DFT results

With r2SCAN+D3(BJ), we obtain for C10H14MgN4O8 (space group P-1, #2) (-1.5% biaxial strain in the (001) plane) a volume of 8.9 Å³ per atom. Measurements on unstrained C10H14MgN4O8 (P-1) find a volume of 9.69 Å³/atom (293 K, diffraction).

Calculations on ordered K0.8Na0.2I (space group R-3m, #166) with r2SCAN+rVV10 yield a volume of 40.8 Å³ per atom.

Calculations on NaUVO6 (space group P21/c) with r2SCAN meta-GGA yield a volume of 14.4 Å³ per atom.

Calculations on corundum-type Mg4Ta2O9 (space group P-3c1) (P-3c1 order with 50% unlike pairs) with SevenNet-l3i5 (machine-learned potential) yield a volume of 11.1 Å³ per atom. Experimentally, Mg4Ta2O9 (P-3c1) has a volume of 10.82 Å³/atom (diffraction).

With HSE06 hybrid DFT, we obtain for PbFe4O7 (space group C2/c, #15) a volume of 14.9 Å³ per atom.

With r2SCAN meta-GGA, we obtain for DyMnFe (space group Imma, #74) a volume of 17.8 Å³ per atom.

Calculations on AlB5P5As (space group Pm, #6) with DFT (PBEsol) yield a volume of 13.2 Å³ per atom.

With r2SCAN meta-GGA, we obtain for Sr2InRhO6 (space group P2_1/c, #14) a volume of 13.0 Å³ per atom.

Calculations on MgSc2S4 (space group R-3m) with HSE06+D3 yield a volume of 24.0 Å³ per atom. Experimentally, MgSc2S4 (Fd-3m) has a volume of 21.43 Å³/atom (diffraction).

Calculations on Fe2O3 (space group C2/m) with r2SCAN+U yield a volume of 11.0 Å³ per atom. Experiment gives Fe2O3 (R-3c) a volume of 10.06 Å³/atom (diffraction).

With vdW-DF2, we obtain for AgI3 (space group R-3m, #166) (at 6 GPa) a volume of 35.2 Å³ per atom.

With r2SCAN+rVV10, we obtain for CsLiCdBr4 (space group P2_1/m, #11) a volume of 32.1 Å³ per atom.

Calculations on infinite-layer SrCuO2 (space group P4/mmm) with r2SCAN meta-GGA yield a volume of 13.2 Å³ per atom.

With HSE06 hybrid DFT, we obtain for CoNi3Si8 (space group Cmmm, #65) a volume of 12.7 Å³ per atom.

With r2SCAN meta-GGA, we obtain for AgPd2F6 (space group C2/m, #12) a volume of 16.8 Å³ per atom.

Calculations on BaPt4Si12 (space group Im-3, #204) with r2SCAN meta-GGA yield a volume of 17.6 Å³ per atom.

Calculations on Y2N (space group P-3m1, #164) (no spin) with rev-vdW-DF2 yield a volume of 20.8 Å³ per atom.

With r2SCAN meta-GGA, we obtain for TiVO3 (space group R-3, #148) a volume of 10.3 Å³ per atom.

With SCAN+rVV10, we obtain for BaPt (space group P6_3/mmc, #194) a volume of 29.5 Å³ per atom. As measured, BaPt (P63/mmc) has a volume of 30.01 Å³/atom (293 K, diffraction).

Calculations on SrCaLa2Pt (space group P4/mmm) with r2SCAN meta-GGA yield a volume of 39.3 Å³ per atom.

With r2SCAN meta-GGA, we obtain for SrIrIn4 (space group Pmma, #51) a volume of 24.2 Å³ per atom.

Calculations on YScO2(O2) (space group P-1, #2) with r2SCAN meta-GGA yield a volume of 11.7 Å³ per atom.

Calculations on spinel CuRh2S4 (space group Fd-3m, #227) with SCAN yield a volume of 16.7 Å³ per atom. As measured, CuRh2S4 (Fd-3m) has a volume of 16.76 Å³/atom (diffraction).

With r2SCAN+SOC, we obtain for MgCu2ZnGa2 (space group P-3m1) a volume of 14.8 Å³ per atom.

Calculations on Mg2ScVO6 (space group R3, #146) with TM yield a volume of 10.4 Å³ per atom.

Calculations on Fe3Al2Si4 (space group Cmcm, #63) with HSEsol yield a volume of 11.8 Å³ per atom. Experiment gives Fe3Al2Si4 (Cmcm) a volume of 12.81 Å³/atom (293 K, diffraction).

With PET-MAD-S 1.6 (machine-learned potential), we obtain for FrCsBr2Cl2 (space group P-1, #2) a volume of 41.3 Å³ per atom.

Calculations on KYRuH6 (space group F-43m, #216) with N12 yield a volume of 10.3 Å³ per atom.

With WC, we obtain for NbNi2Si2 (space group I4/mmm, #139) a volume of 12.8 Å³ per atom.

Calculations on defect chalcopyrite HgGa2Se4 (space group I-4) (+2% uniaxial strain along [001]) with PET-OMat-S (machine-learned potential) yield a volume of 27.4 Å³ per atom.

With r2SCAN meta-GGA, we obtain for SrSbF5 (space group Pbcm, #57) a volume of 15.5 Å³ per atom. In experiments on SrSbF5 (Pbcm), the volume is 15.55 Å³/atom (diffraction).

With DFT-LDA, we obtain for AgSn (space group P6_3/mmc, #194) a volume of 21.9 Å³ per atom.